Crystal	Symmetry	System	experiment	Functional	Remark	Result
CrPd3Pt12	P4/mmm	-	-	r2SCAN	-	Fermi-level density of states g(E$_{F}$) in the presence of SOC 1.55 per eV per atom
La$_{4}$Cu$_{6}$MnS$_{10}$	P$\bar{1}$, triclinic	(1$\bar{1}$3) surface plane, terminated by 2 S over La	-	r2SCAN	-	depth of empty surface states below the conduction band minimum 0.34 eV; mean of the two principal surface stresses (tension positive) 0.2 N/m
Mo$_{2}$Mn$_{4}$Ga$_{3}$C$_{3}$	C2/c, monoclinic	-	-	r2SCAN	-	4d-projected local density of states at the Fermi level per eV per molybdenum atom 0.79; 3d-projected local density of states at the Fermi level per eV per manganese atom 0.47; 4s-projected local density of states at the Fermi level per eV per gallium atom 0.026; 4p-projected local density of states at the Fermi level per eV per gallium atom 0.15; 2p-projected local density of states at the Fermi level per eV per carbon atom 0.083
AgSn$_{2}$GeSe$_{4}$	P2/m, monoclinic	-	-	r2SCAN	-	interband ε$_{2}$ at 3 eV 19; interband ε$_{2}$ at 5 eV 5.6
NdSb(100) [Fm$\bar{3}$m] on a LaBr$_{3}$(11$\bar{2}$0) [P6$_{3}$/m] substrate	-	-	-	r²SCAN+rVV10 with HSE06 band edges	this method failed a lab check: a barrier's change between two metals on one substrate; 4f levels left out	barrier height Φ$_{Bn}$ 1.18 eV; barrier height Φ$_{Bp}$ 3.22 eV
HgSc₅Cr₅F₃₀	I4̄	-	-	r²SCAN+U	-	theoretical density 3.43 g cm⁻³; energy above the convex hull of competing phases 47 meV/atom
IrZn$_{2}$	I4/mmm, tetragonal	-	-	r2SCAN	-	5d-projected local density of states at the Fermi level per eV per iridium atom 0.27; 3d-projected local density of states at the Fermi level per eV per zinc atom 0.011
SrAl$_{2}$Sb$_{2}$O$_{7}$	R32, rhombohedral	for T = 300 K	-	r2SCAN	-	phonon thermal conductivity in the a direction inside one 100 nm grain 3.0 W m⁻¹ K⁻¹; b-axis lattice thermal conductivity of a single 100 nm grain 3.0 W m⁻¹ K⁻¹; κ$_{L}$ along c in a single 100 nm grain 2.2 W m⁻¹ K⁻¹
MgY$_{2}$Ga$_{2}$	P4/mbm, tetragonal	(100) surface plane, 11.0 Å slab	-	LDA	-	theoretical VBM–CBM gap 0.00 eV
Y8CoGa3	P63mc	-	-	r2SCAN	-	Y–Co nearest-neighbor distance 2.70 angstrom; Y–Ga nearest-neighbor distance 2.94 angstrom
KTaO$_{3}$–KNb$_{0.25}$Ta$_{0.75}$O$_{3}$ heterointerface, (001) orientation, at the in-plane lattice constant of SrHfO$_{3}$	-	-	-	a dielectric-dependent hybrid with spin–orbit coupling	this method failed a lab check: barrier for electrons	conduction band offset ΔE$_{c}$ (positive if lower in the first layer) -0.263 eV
KPb$_{2}$IO$_{6}$	P2$_{1}$/c, monoclinic	-	-	r²SCAN shifted to the HSE06 gap	-	long-wavelength refractive index 2.03; optical permittivity ε$_{opt}$ 4.11; n at 589 nm 2.08; long-wavelength Δn 0.043; birefringence Δn at 589 nm 0.045; ν$_{d}$ 25
Sc$_{2}$SnTe$_{4}$	C2/m, monoclinic	Sn-119 Moessbauer spectrometry	-	r²SCAN+rVV10	-	δ(Sn) relative to CaSnO$_{3}$ or SnO$_{2}$ 3.76 mm/s; Sn quadrupole splitting -0.10 mm/s; V$_{zz}$ at the Sn nucleus 1.14 ×10²¹ V/m²; tin electric field gradient (EFG) asymmetry parameter 0.26
Mg$_{2}$B$_{2}$O$_{5}$	P1, triclinic	-	Mg2B2O5 (P-1): volume 9.52 Å³/atom (296 K, diffraction)	r2SCAN	-	atomic volume 9.9 Å³ per atom
LaNi2BiAs	P4/nmm	-	-	r2SCAN	-	formation enthalpy -0.67 eV atom⁻¹
wurtz-kesterite Ag$_{2}$CdSnS$_{4}$	-	-	-	r²SCAN+rVV10 and r²SCAN	-	maximum longitudinal piezoelectric coefficient e$_{33}$* 0.47 C m⁻²; maximum d$_{33}$ over all directions 12.2 pC/N; maximum shear piezoelectric charge constant 20.7 pC/N; magnitude of the hydrostatic piezoelectric coefficient d$_{h}$ 1.3 pC/N; highest longitudinal piezoelectric coefficient g 131 mV m/N; max. thickness-mode k² 2.8 %